DFT results

Task: estimate the SevenNet-0 (machine-learned potential) result for BaCaPBr (R-3m).
Answer: V/N 34.3 Å³/atom

Q: What does HSE give for HfTi3CN2 (P1) (-2.4% [100] uniaxial strain)?
A: The V/N is 11.4 Å³/atom.

Task: estimate the r2SCAN+U+rVV10 result for KMgCoCl6 (P312).
Answer: V/N 25.0 Å³/atom

Q: What does r²SCAN give for Y7Pd2Zn (P4/mbm)?
A: The V/N is 26.9 Å³/atom.

Task: estimate the r²SCAN result for BaPbHf2O6 (Cm).
Answer: V/N 15.8 Å³/atom

Task: estimate the r²SCAN result for Hf6Nb2Mn11 (R-3m).
Answer: V/N 16.3 Å³/atom

Q: What does HSE12 give for Ti2Sn (P63/mmc) (+1.5% biaxial strain in the (0001) plane)?
A: The V/N is 18.3 Å³/atom.
Experiment gives unstrained Ti2Sn (P63/mmc) a volume of 17.81 Å³/atom (diffraction).

Q: What does HSEsol give for ordered Sr0.5Ca0.5IrO3 (Amm2) (superlattice with 1/1 periodicity)?
A: The V/N is 11.4 Å³/atom.

Task: estimate the r²SCAN result for Rb2CdPd3F12 (C2/m).
Answer: V/N 17.2 Å³/atom

Q: What does r²SCAN give for copper(I) perrhenate (P3121)?
A: The V/N is 16.7 Å³/atom.

Task: estimate the r2SCAN+rVV10 result for K3GaCl6 (Cmc21).
Answer: V/N 31.3 Å³/atom

Task: estimate the GGA-PBEsol result for CdMg3Zn2Te6 (Cm).
Answer: V/N 31.7 Å³/atom

Task: estimate the r2SCAN+SOC result for Sc2Sn (P63/mmc).
Answer: V/N 22.5 Å³/atom

Task: estimate the r²SCAN result for ordered CuHgGaTe0.5S2.5 (P1).
Answer: V/N 22.2 Å³/atom

Task: estimate the r²SCAN result for NiAsTe (P21/c).
Answer: V/N 19.5 Å³/atom

Task: estimate the r2SCAN+rVV10 result for Cd14GeTe16 (I-42m).
Answer: V/N 34.5 Å³/atom